Calculations on BaSb2O6 (P-31m) (-2.4% biaxial strain in the (11-20) plane) with HSE06@PBE yield a computed E_g^dir of 4.825 eV.

With GW (G0W0@LDA), we obtain for antifluorite Rb2S (Fm-3m) (+2.25% uniaxial strain along [001]) a computed E_g^dir of 3.853 eV.

Calculations on C15 HfZn2 (Fd-3m, #227) with PBEsol yield an EPC constant λ of 0.772 and an electronic mean free path at T = 300 K of 1.850 nm.

Calculations on AlGeLi (P4/nmm, #129) with r²SCAN yield a ρ of 3.23 g/cm^3, a cohesive energy of the solid of 3.29 eV/atom and a total density of states (TDOS) at E_F of 0.066 per eV per atom.

Calculations on BeZnS2 (P3m1) with PBE yield an E_form of -0.89 eV/atom.

With r2SCAN+rVV10, we obtain for NaAlS2 (I-42d) an E_form of -1.41 eV/atom.

With PBEsol, we obtain for ordered Ta0.5Nb0.5Si (Fm-3m, #225) an E_form of -0.21 eV/atom.

With PBEsol, we obtain for rock-salt BaS (Fm-3m) (+1% biaxial strain in the (001) plane) (remark: doubtful) a conduction-band effective mass of 0.42 m0.

Calculations on LuAgCdSe3 (P3m1) with PBEsol yield a ρ of 7.74 g/cm^3.

Calculations on Sb3Sn (R-3m, #166) with r²SCAN yield a bulk modulus of 31 GPa.

Calculations on GeO2 grown in a hydrogen ambient (10^0 bar, 475 °C, anion share 1) with Al at a doping level of 10^17.5 cm⁻³ with VASP (PBEsol with hybrid band edges) (remark: hydrogen from H2 or its compound with the anion, whichever gives it the lower chemical potential) yield a Fermi energy at 300 K of 0.809 eV, an acceptor ionization energy E_A of 0.313 eV, a log₁₀ of the concentration of compensating charges in cm⁻³ of 17.45 and a chemical potential excess over saturation of -0.179 eV.

With r2SCAN+rVV10, we obtain for As3V2Zr3 (P4/nmm, #129) a net magnetic moment μ of 0.00 μ_B/atom.

Calculations on Co3Cu (P63/mmc, #194) with r²SCAN yield a net magnetic moment μ of 1.41 μ_B/atom.

Calculations on Cl3Ge2La3 (C2/m, #12) with r2SCAN+rVV10 yield a largest principal plasma frequency of 2.54 eV and a maximum-to-median ratio of the three principal plasma frequencies of 1.1.

Calculations on CaGaAl (Pnma) with r²SCAN yield an E_form of -0.48 eV/atom.

Calculations on rhombohedral Al4C3 (R-3m, #166) (at 15 GPa) with PBEsol yield a Debye temperature from elastic wave velocities of 944.0 K.

Calculations on LuCl3 (Pnma) with r2SCAN+D4 yield a net magnetic moment μ of 0.00 μ_B/atom.

Calculations on Cu4Se3Tl (P4/mmm, #123) with r²SCAN yield an E_form of -0.24 eV/atom.

With PBEsol, we obtain for clausthalite (PbSe) (remark: without LO-TO splitting) a maximum zone-center phonon frequency (no LO-TO splitting) of 49 cm-1. In experiments on it, the zone-centre TO phonon is 5.4 meV (far-infrared reflection).

Calculations on S5SeSn3 (P3m1, #156) (-2.25% biaxial strain parallel to (0001)) with HSE06@PBE yield a computed E_g^dir of 1.928 eV.

Calculations on a sheet of S2Sn (parallel-stacked bilayer with S directly above non-interfacial S) with SevenNet-0+D3(BJ) (machine-learned potential) yield a binding energy per unit area between the two layers of 0.260 J m-2.

Calculations on Mo3Ti (P2/m, #10) (lattice fixed to that of WMo3) with PBEsol yield a mean nearest-neighbour (NN) spacing of 2.696 Å and a mean distance between the titanium site and the 8 closest atoms of 2.718 Å.

Calculations on AlBN2 (P-4m2) (-3.6% biaxial strain in the (001) plane) with PBEsol yield a lowest optical phonon frequency at Γ (imaginary shown as negative) of 412.6 cm-1, an average electronic part of the relative permittivity of 4.886, an orientationally averaged refractive index in the long-wavelength limit of 2.211 and a birefringence (n_e − n_o) of 0.057.

Calculations on KI (Fm-3m) with PET-OMAD-S (machine-learned potential) yield a mean atomic volume of 43.0 Å^3/atom. Experimentally, it has a volume of 44.09 Å³/atom (diffraction).